DFT results

Crystal & Symmetry & Case & Theory & Result & experimental value \\
\hline
tetragonal Sc$_{11}$Al$_2$Ge$_8$ & I4/mmm & - & DFT-r2SCAN & average Bader volume per Sc atom 11.9 Å³; average Bader volume per Al atom 19.8 Å³; average Bader volume per Ge atom 29.3 Å³ & - \\
NbI5 & P-1 & - & revTPSS & lattice constant a 7.293 Å; lattice parameter b 7.836 Å; cell parameter along the c axis 10.513 Å; interaxial angle alpha 109.51 deg; lattice parameter β 91.16 deg; unit-cell parameter γ 115.86 deg & a = 7.591, b = 10.322, c = 6.977 Å (X-ray diffraction, on the paper's own axes) \\
VMn2Co5 & I4/mmm & - & DFT-r2SCAN & average partial charge on vanadium by Bader partitioning 1.01 e; average partial charge on manganese by Bader partitioning 0.44 e; average partial charge on cobalt by Bader partitioning -0.38 e & - \\
monoclinic Mg$_2$Pt$_2$Ga & C2/c & - & DFT-r2SCAN & unscreened free-carrier plasma energy ħω_p 4.03 eV; minimum unscreened plasma energy over polarizations 3.09 eV; energy of the lowest plasmon mode 14.97 eV; −Re(ε)/Im(ε) at a wavelength of 633 nm 0.25; α$_s$ (opaque sample) 39 %; daylight transmission at 10 nm thickness 31 % & - \\
monoclinic LaTaO$_4$(100) covered by cubic MgAl$_2$O$_4$(110) & - & - & r2SCAN+rVV10 with HSE06 band edges & barrier height for holes going from MgAl$_2$O$_4$ to LaTaO$_4$ -0.22 eV; barrier height for electrons going from LaTaO$_4$ to MgAl$_2$O$_4$ 2.06 eV & - \\
tetragonal IrPtAg & P4/nmm & - & DFT-r2SCAN & worst-axis ρ$_{0λ}$ 17.5 ×10⁻¹⁶ Ω m² & - \\
hexagonal YNi$_2$B & P6$_2$22 & - & DFT-r2SCAN & formation enthalpy -0.50 eV/atom & - \\
cubic TiCoSb(100) covered by cubic NaBr(100) & - & - & r2SCAN+rVV10 with HSE06 band edges & barrier height for holes going from NaBr to TiCoSb -3.95 eV; barrier height for electrons going from TiCoSb to NaBr -0.0127 eV & - \\
orthorhombic Tl$_2$Sr$_2$O$_5$ & Ima2 & - & DFT-r2SCAN & cell volume per atom 16.7 Å³/atom & - \\
triclinic C$_{11}$H$_8$N$_2$OPbS & P$\bar{1}$ & - & r2SCAN+rVV10 & average partial charge on nitrogen by Bader partitioning -1.39 e; average partial charge on hydrogen by Bader partitioning 0.05 e; average partial charge on lead by Bader partitioning 1.38 e; average partial charge on carbon by Bader partitioning 0.18 e; average partial charge on oxygen by Bader partitioning -1.24 e; average partial charge on sulfur by Bader partitioning 0.16 e & - \\
BaMnVF7 & C2/c & - & r2SCAN+U & 2p-projected electron count per F site in the occupied bands 5.7; DOS-weighted average of E − E$_{VBM}$ over occupied F 2p states -4.48 eV & - \\
trigonal LaMgAuP$_2$ & P3m1 & n-type conduction & HSE06 + spin-orbit coupling & thermopower S with 1e+18 carriers/cm³ at 600 K -625 uV/K; thermopower S with 1e+19 carriers/cm³ at 600 K -429 uV/K; thermopower S with 1e+20 carriers/cm³ at 600 K -235 uV/K; thermopower S with 1e+21 carriers/cm³ at 600 K -85 uV/K & - \\
ErSeF & Pnma & - & r2SCAN shifted to the HSE06 gap & refractive index n (λ → ∞) 2.23; optical permittivity ε$_{opt}$ 5.00; refractive index at 589 nm 2.35; zero-frequency electronic birefringence Δn(0) 0.144; birefringence Δn at 589 nm 0.159; V-number 14 & - \\
tetragonal Cu$_2$BeSiSe$_4$ & I$\bar{4}$2m & Mg-for-Cu substitution ($\mathrm{Mg_{Cu}}$), in the growth that favours it most & r2SCAN with HSE06 band edges & formation energy at the VBM for charge state +1 0.35 eV; formation energy at the VBM for charge state 0 2.00 eV; formation energy at the VBM for charge state -1 3.67 eV & - \\
trigonal V$_4$Mo$_2$Cr$_3$ & P$\bar{3}$m1 & - & DFT-r2SCAN & 11 component of the elastic stiffness tensor in Voigt notation 250 GPa; 12 component of the elastic stiffness tensor in Voigt notation 92.4 GPa; 13 component of the elastic stiffness tensor in Voigt notation 98.7 GPa; 33 component of the elastic stiffness tensor in Voigt notation 193 GPa; 44 component of the elastic stiffness tensor in Voigt notation 109 GPa; 14 component of the elastic stiffness tensor in Voigt notation 26.7 GPa & - \\
triclinic BaBi$_2$F$_{12}$ & P1 & - & r2SCAN+rVV10 shifted to the HSE06 gap & refractive index n (λ → ∞) 1.58; optical permittivity ε$_{opt}$ 2.51; refractive index at 589 nm 1.61; zero-frequency electronic birefringence Δn(0) 0.033; birefringence Δn at 589 nm 0.036; V-number 37 & - \\